Simulation summary

Within r2SCAN+rVV10, Cl$_6$CsKPa [P$\bar{3}$1c] is found to have a site moments (Pa) of 0.92 μB.
Within DFT-r2SCAN, MnS$_4$Sc$_2$ [C2/m] is found to have an energy above hull of 35 meV/atom, a cohesive energy of 5.17 eV/atom and a density of 3.20 g/cm³. Experiment gives MnS4Sc2 (spinel, Fd-3m) a density of 3.03 g/cm³ (X-ray density, X-ray diffraction).
Within vdW-DF2, VCrO2 [R-3m] (spins up-up-down) is found to have a net magnetic moment of 0.22 μB/atom.
Al$_4$Rh$_3$ [R$\bar{3}$m] was studied in DFT-r2SCAN, where its states at the Fermi level equals 0.48 per eV per atom.
Zn6VO4(PO4)3 [P1] was studied in a hybrid's calculation of manganese's light (HSE06 ΔSCF on r2SCAN+U's structure, scaled to measurement), where its energy of Mn²⁺'s emission equals 2.256 eV.
Pm-3m LaMg(100) on C2/m NbSb2(20-1) was studied in r2SCAN+rVV10, where its work of separation equals 2.25 J/m², its shortest distance across equals 3.01 Å and its contact potential equals -2.25 eV.
Ga4AlBN6 [R3] was studied in HSE06+BSE, where its refractive index at 589 nm with excitons equals 2.394.
Within r2SCAN+rVV10 with HSE06 band edges, tetragonal AgYTe$_2$(001) on a tetragonal ZrGeO$_4$(001) substrate is found to have a valence offset (film less substrate) of 3.97 eV and a conduction offset (film less substrate) of -0.416 eV.
Within r2SCAN+rVV10, K2Ce2CrSe6 [C2/m] is found to have a magnetisation of 0.14 T and a spin polarisation at Fermi level of 100 %.
Au$_3$Ba$_4$ [R$\bar{3}$m] was studied in DFT-r2SCAN, where its absorption of a small sphere in water (400 to 700 nm) equals 43 μm²/μm³ and its absorption of a small sphere in water (700 to 1350 nm) equals 9.4 μm²/μm³.
Mn$_4$P$_4$Ti$_3$ [Immm] was studied in DFT-r2SCAN, where its volume equals 13.1 Å³/atom.
CaO$_6$PPd [P312] ((0001) biaxial strain, ε = -2.4%) was studied in r2SCAN+rVV10, where its energy relative to the unstrained cell equals 15.86 meV/atom and its mean in-plane stress, positive in tension equals -9.203 GPa.
Within DFT-r2SCAN, CGeSc$_4$Sn [Cmcm] is found to have a field gradient Vzz (Sn) of -6.17 ×10²¹ V/m², a field gradient's asymmetry (Sn) of 0.03, a field gradient Vzz (Ge) of -4.41 ×10²¹ V/m², a field gradient's asymmetry (Ge) of 0.03, a quadrupole coupling size (Ge) of 20.9 MHz and a highest NQR line (Ge) of 3.49 MHz.
Y6VO12 [R-3] was studied in DFT-r2SCAN (remark: has imaginary modes; without LO-TO splitting), where its highest zone-center phonon frequency equals 690 cm-1.
A neutral Pt-site vacancy ($\mathrm{V_{Pt}}$) (site 3 of 3) in BaPt$_3$ [C2/m] (cell size N$_{atoms}$ = 36) was studied in DFT-HSE06, where its density of states within about 0.4 eV of the Fermi level equals 0.405 states/eV per atom.
Within DFT-r2SCAN, Au$_7$Zn [I4/mmm] is found to have a net magnetic moment of 0.00 μB/atom.
Within DFT-r2SCAN, MnHC$_2$O$_3$ [P2$_1$/c] is found to have a mean Bader basin volume (Mn) of 10.4 Å³, a mean Bader basin volume (H) of 2.0 Å³, a mean Bader basin volume (C) of 7.0 Å³ and a mean Bader basin volume (O) of 15.5 Å³.
Au(111) deposited on wolframite-structured MgWO$_4$(010) was studied in r2SCAN+rVV10 (remark: this method failed a lab check: a work of adhesion's change between two substrates), where its work of separation equals 0.52 J/m², its work of adhesion (at most twice the metal's surface energy) equals 0.52 J/m² and its contact angle equals 125 degrees.
CuAu(101) on KBr(110) (rock salt structure) was studied in r2SCAN+rVV10, where its spacing equals 2.70 Å.
Within DFT-r2SCAN, K$_2$O$_6$PaW [Fm$\bar{3}$m] is found to have a states at Fermi level with spin-orbit coupling of 0.41 per eV per atom.
C$_8$H$_4$As$_2$ [P2$_1$/c] was studied in rVV10, where its volume equals 14.5 Å³/atom.
Within DFT-r2SCAN, Ge$_2$Ni$_6$P [P$\bar{6}$2m] is found to have a field gradient Vzz (Ge) of 7.55 ×10²¹ V/m², a field gradient's asymmetry (Ge) of 0.00, a quadrupole coupling size (Ge) of 35.8 MHz, a highest NQR line (Ge) of 5.97 MHz, a field gradient Vzz (P) of -1.64 ×10²¹ V/m² and a field gradient's asymmetry (P) of 0.00.
Within DFT-r2SCAN, AlIrSc [Pnma] is found to have a nearest neighbours (Ir–Al) of 2.52 Å and a nearest neighbours (Sc–Ir) of 2.72 Å.
Within DFT-r2SCAN, Pd$_8$TiZn$_2$ [C2/m] is found to have an electrons per atom (filled shells, Ti 3d) of 2.6, a band centre from the Fermi level (filled shells, Ti 3d) of -2.69 eV, an electrons per atom (filled shells, Pd 4d) of 9.4, a band centre from the Fermi level (filled shells, Pd 4d) of -2.95 eV, an electrons per atom (filled shells, Zn 3d) of 10 and a band centre from the Fermi level (filled shells, Zn 3d) of -7.25 eV.
Within r2SCAN with spin–orbit coupling, hole carriers in FO$_4$VZr [C2/m] (remark: The holes are so heavy that they may hop rather than move in bands, which the calculation assumes) is found to have a Seebeck coefficient at 300 K (doping 1e+18 per cm³) of 772 μV/K, a Seebeck coefficient at 300 K (doping 1e+19 per cm³) of 573 μV/K, a Seebeck coefficient at 300 K (doping 1e+20 per cm³) of 375 μV/K and a Seebeck coefficient at 300 K (doping 1e+21 per cm³) of 176 μV/K.
an AlB$_8$Ni$_9$(001) slab [Cmcm] (Ni$_2$B-terminated, with Ni beneath) was studied in DFT-r2SCAN, where its work function equals 5.17 eV.
Within r2SCAN+rVV10, C$_8$H$_{10}$CuN$_4$O$_6$ [P$\bar{1}$] is found to have an electrons per atom (filled shells, Cu 3d) of 9.2, a band centre from the valence band top (filled shells, Cu 3d) of -2.15 eV, an electrons per atom (filled shells, C 2p) of 2.4, a band centre from the valence band top (filled shells, C 2p) of -5.94 eV, an electrons per atom (filled shells, O 2p) of 4.8 and a band centre from the valence band top (filled shells, O 2p) of -4.22 eV.
Within r2SCAN+U, DyNaNiO$_6$W [P2$_1$] is found to have a field gradient Vzz (Na) of -0.72 ×10²¹ V/m², a field gradient's asymmetry (Na) of 0.73, a quadrupole coupling size (Na) of 1.80 MHz, a highest NQR line (Na) of 0.978 MHz, a field gradient Vzz (Ni) of -1.05 ×10²¹ V/m² and a field gradient's asymmetry (Ni) of 0.62.
Within MACE-MPA-0 (machine-learned potential), Au$_3$Ni [P4/mmm] ((001) biaxial strain, ε = -3%) is found to have a lowest optical phonon at the zone centre (negative if imaginary) of 51.20 cm⁻¹.
Within r2SCAN+rVV10, CaF$_8$Sb$_2$ [C2/m] is found to have a hole density of states mass of 5.8 m_e, an effective density of valence states at 300 K of 3.5e+20 per cm³ and a distance to the next valence band of 0.44 eV.
Within DFT-r2SCAN, Al$_4$O$_{15}$Sr$_6$Y$_2$ [C2] is found to have a strongest Raman line of 783 cm-1, a strongest Raman line percent of area of 5, a strongest Raman line efficiency of 4.5 ×10⁻⁹ per cm per sr, a total Raman efficiency of 91 ×10⁻⁹ per cm per sr and a mean electronic permittivity of 3.27.
Within r2SCAN+rVV10, In$_3$La [Pm$\bar{3}$m] is found to have a longitudinal speed of sound of 3.64 km/s, a transverse speed of sound of 2.04 km/s and a Debye temperature of 227 K. As measured, it has a Debye temperature of 170 K (AuCu3 type, calorimetric, specific heat).